Simulation summary

C10H12N2O10S2Zn (space group P21/c) by r2SCAN+rVV10 → C 2p electron count per atom (filled states) 2.7, band center ε_2p − E_VBM of occupied C states -5.02 eV, O 2p electron count per atom (filled states) 4.9, band center ε_2p − E_VBM of occupied O states -3.34 eV, S 3p electron count per atom (filled states) 1.5, band center ε_3p − E_VBM of occupied S states -6.90 eV
tetragonal V₂O₅P by a test of r2SCAN+U's magnetic order (no splitting calculated) (remark: not an altermagnet) → HSE06 mean altermagnetic band splitting 0.000 eV
rhombohedral BN by r2SCAN+rVV10 (remark: without LO-TO splitting) → highest optical phonon frequency at Γ 1364 cm-1 [observed: highest zone-centre phonon = 1366 cm⁻¹ (rhombohedral, ABC stacking, powder, Raman spectroscopy)]
Xe (space group P6₃/mmc, No. 194), (0001)-plane biaxial strain: -3.6%, cell clamped out of plane by HISS → calculated E_g 7.84 eV [observed: unstrained Xe (solid, Fm-3m): band gap = 9.33 eV]